Calculated properties

1. SrIrIn2 (space group Cmcm): r²SCAN V/N 24.3 A^3/atom
2. CdGaAsSe (space group R3m, #160), on the lattice of CdInAsSe: HISS+SOC calculated direct gap E$_g$,dir 0.587 eV
3. K2NiAs2 (space group Cmcm): HSE high-frequency dielectric constant 6.64, index of refraction (n) 2.58, linear birefringence 0.447, reflectance R (hν < E$_g$) 0.194, electronic polarizability 20.0 Å³ per formula unit
4. Hg$_2$GeSiP$_4$ (space group I$\bar{4}$, #82): r²SCAN V$_{zz}$(Ge) -0.38 ×10²¹ V/m², EFG asymmetry (Ge) 0.00, Ge NQCC (absolute value) 1.78 MHz, highest-frequency Ge NQR line 0.297 MHz, EFG asymmetry (Si) 0.00
5. ZrSnO$_4$ (zirconium tin oxide) (space group P2/c, #13): HSE calculated band-gap energy 5.25 eV
6. ScGaO$_3$ (scandium gallium oxide) (space group P6$_3$cm, #185), at 600 K: r²SCAN phononic part of the thermal conductivity 6.4 W/(m K), lattice thermal conductivity κ$_{pure}$ of isotopically pure material 6.5 W/(m K), polycrystalline lattice thermal conductivity (100 nm grain size) 4.8 W/(m K), lattice component of thermal diffusivity 1.8 mm²/s, constant-volume heat capacity 3.52 MJ/(m³ K), heat-capacity-weighted phonon–phonon linewidth in per cent of frequency 4.0
7. tetragonal scheelite BiVO4 (space group I41/a): r²SCAN calculated band-gap energy 2.42 eV
8. VCr$_2$Si (vanadium chromium silicide) (space group P4$_2$/mmc, #131): r²SCAN resistivity–mean free path product along the worst axis 13.3 ×10⁻¹⁶ Ω m²
9. InSe$_3$ (indium selenide) (space group P1, #1): r2SCAN+rVV10 elastic stiffness C11 49.4 GPa, elastic stiffness C12 11.4 GPa, elastic stiffness C13 4.2 GPa, elastic stiffness C22 37.8 GPa, elastic stiffness C23 3.2 GPa, elastic stiffness C33 59.0 GPa
10. C28H24N6 (space group P-1): r2SCAN+rVV10 ⟨V$_{Bader}$⟩(C) 9.6 Å3, ⟨V$_{Bader}$⟩(H) 6.2 Å3, ⟨V$_{Bader}$⟩(N) 14.3 Å3
11. BaHf3N4 (space group P63/mmc): r²SCAN Ba 5d partial density of states at the Fermi level per eV per Ba atom 0.42, Hf 5d partial density of states at the Fermi level per eV per Hf atom 0.38, N 2p partial density of states at the Fermi level per eV per N atom 0.084
12. Sc5O2 (space group C2/m): r²SCAN V/N 17.0 A^3/atom
13. SrLaCoFeO$_6$ (space group Cm, #8): r2SCAN+U ΔE$_{hull}$ 2 meV per atom, density 6.37 g/cm3
14. delafossite YCuO2 (space group R-3m), -2% biaxial strain in the (11-20) plane: r2SCAN+SOC V/N 15.0 A^3/atom
15. ScZr2Ni4Ge2Si2 (space group Immm): r²SCAN ω$_p$ 2.35 eV, rms band velocity at the Fermi level 2.18 ×10⁵ m/s, ρ·λ 25.3 ×10⁻¹⁶ Ω m², smallest intraband plasma frequency 1.47 eV, maximum plasma frequency 2.91 eV, ρ × λ (best axis) 16.0 ×10⁻¹⁶ Ω m²
16. Hf-Fe-Ir compound Hf$_2$FeIr (space group P4/mmm, #123): r²SCAN heat of formation -0.61 eV per atom
17. Y-Fe-Au compound Y$_2$FeAu (space group P4/mmm, #123): r2SCAN+SOC magnetocrystalline anisotropy energy per unit volume -0.97 MJ/m³, magnetic anisotropy energy (MAE) -0.54 meV per magnetic atom
18. C$_{12}$H$_{10}$Cu$_2$N$_4$O$_8$ (space group P2$_1$/c, #14): r2SCAN+rVV10 elastic stiffness C11 24.4 GPa, elastic stiffness C12 8.5 GPa, elastic stiffness C13 10.0 GPa, elastic stiffness C22 36.2 GPa, elastic stiffness C23 17.5 GPa, elastic stiffness C33 38.3 GPa
19. BYF (space group C2/m, #12), conduction-band electrons: HSE06+SOC (S²σ/τ)_max at T = 300 K 6.4 ×10¹⁰ W/(m K² s), (S²σ/τ)_max at T = 600 K 16 ×10¹⁰ W/(m K² s), (S²σ/τ)_max at T = 900 K 25 ×10¹⁰ W/(m K² s)
20. Ca$_4$Zn$_4$AsP$_3$H$_4$ (space group Cm, #8): GGA-PBEsol energy relative to the composition-weighted average of CaZnPH and CaZnAsH in their P63mc forms 1.801 meV per atom
21. CaYAgS3 (space group C2/m): GGA-PBEsol calculated width of the largest electronic gap close to E$_F$ 0.506 eV, calculated highest occupied to lowest unoccupied eigenvalue gap 0.506 eV
22. Ag2FeNpO6 (space group C2/m): r2SCAN+U heat of formation -1.57 eV per atom
23. Fr$_2$AsCl$_5$ (space group I4mm, #107): r2SCAN+rVV10 ⟨V$_{Bader}$⟩(Fr) 41.2 Å3, ⟨V$_{Bader}$⟩(As) 17.1 Å3, ⟨V$_{Bader}$⟩(Cl) 32.5 Å3
24. MnSeO4 (space group Pnma): r2SCAN+U magnetic moment per atom 0.00 μ_B/atom
25. AgInS$_2$(101) [I$\bar{4}$2d] on a ZnSnP$_2$(101) [I$\bar{4}$2d] substrate, fit 2: r2SCAN+rVV10 with dielectric-dependent hybrid r2SCAN band edges (remark: this method missed its lab check) valence band offset of AgInS$_2$ with respect to ZnSnP$_2$ -0.47 eV, conduction band offset of AgInS$_2$ with respect to ZnSnP$_2$ -0.49 eV
26. Ti-Mo-Al compound Ti$_3$MoAl$_2$ (space group P$\bar{3}$m1, #164): r²SCAN density 5.10 g/cm3, energy relative to competing phases -30 meV per atom, cohesive energy (E$_{coh}$) 4.90 eV per atom, N(E$_F$) 0.34 per eV per atom
27. NbFe2Rh3 (space group P4mm): r²SCAN heat of formation -0.34 eV per atom
28. InGa$_3$P$_3$As (space group P3m1, #156): HISS V/N 21.9 A^3/atom
29. Ca-Cu-Ag compound Ca$_3$CuAg (space group P2$_1$/m, #11): r²SCAN electron–phonon mass-enhancement parameter λ 0.23, relative contribution of the three lowest phonon branches to λ 32 %, superconducting critical temperature T$_c$ 0.00 K, T$_c$ (anisotropic) 0.00 K, Sommerfeld constant γ including the electron-phonon factor (1 + λ) 8.9 mJ/(K² mol of formula units), Fermi-level density of states g(E$_F$) summed over spin 0.61 per eV per atom
30. Al$_2$SiO$_5$ (space group Cmcm, #63): GGA-PBEsol calculated band-gap energy 5.60 eV [measured: Al2SiO5 (Pnma): band gap 9.1 eV (single crystal, XPS valence edge plus core-level electron energy loss onset)]
31. PtRhS$_4$ (platinum rhodium sulfide) (space group C2/m, #12): r2SCAN+rVV10 minimum Rh–S interatomic distance 2.36 Å, minimum Pt–S interatomic distance 2.38 Å
32. C$_{13}$H$_{19}$NO$_4$S (space group P2$_1$, #4): r2SCAN+rVV10 V$_{zz}$(N) -11.8 ×10²¹ V/m², EFG asymmetry (N) 0.17, N NQCC (absolute value) 5.85 MHz, highest-frequency N NQR line 4.64 MHz, V$_{zz}$(S) 4.62 ×10²¹ V/m², EFG asymmetry (S) 0.44